Computed values

formula; symmetry; case; theory; volume [Å³/atom]; observed
hexagonal SmCdTl; P63/mmc; -; r2SCAN; 26.0; -
tetragonal CsK2CdBr5; I4/mcm; -; r2SCAN+rVV10; 34.1; -
Fe0.75Au0.25; Im-3m; randomly substituted solid solution; r2SCAN; 13.5; -
S; R-3m; -; r2SCAN+D3(BJ); 21.4; S (Fddd): volume 26.15 Å³/atom (293 K, diffraction)
orthorhombic YRhSn2; Cmcm; -; r2SCAN; 21.8; -
tetragonal Pt4GaSi; P4/mmm; -; MS-PBEl; 15.6; -
monoclinic C14H19NO; Pc; -; r2SCAN+rVV10; 8.2; -
TlIn2GaO4(OH)4; P21; -; HSE06+D3; 9.5; -
tetragonal ordered InAs0.5P0.5; P4/mmm; -; MACE-MPA-0 (machine-learned potential); 22.2; -
alpha-PbO; P4/nmm; +1.5% biaxial strain in the (110) plane; rVV10; 21.3; unstrained PbO (P4/nmm): volume 19.83 Å³/atom (295 K, diffraction)
triclinic Ti3Se3S2Te; P1; -; rVV10; 22.7; -
tetragonal KCuZnTe2; I-4m2; -; r2SCAN+rVV10; 26.5; -
trigonal Pd2AuSn2; P-3m1; -; HISS+SOC; 19.4; -
AsCu3; Pm-3m; -; SevenNet-l3i5 (machine-learned potential); 13.2; AsCu3 (P-3c1): volume 13.48 Å³/atom (diffraction)
monoclinic Sr2CrWO6; C2/m; -; r2SCANh; 11.9; -
rhombohedral NaCu4P3; R-3m; -; PBEsol; 15.6; -
orthorhombic MnFe3Co3; Fmm2; ε_[010] = -1.2%, uniaxial; MEAM (force field); 11.5; -
CSi3; P3m1; -; WC; 14.8; -
orthorhombic TiTa5Mo6; Immm; -; r2SCAN; 16.5; -
Heusler MgNi2In; Fm-3m; -; TPSS; 14.4; -
monoclinic Ba3Ru2O10; Cm; -; r2SCAN; 18.2; -
trigonal ScLaPt2Al2; P-3m1; 8 GPa; HISS; 18.8; -
AuIrO2; P63/mmc; -; HISS; 12.9; -
K2SrInCl5; Cmc21; -; r2SCAN+rVV10; 33.6; -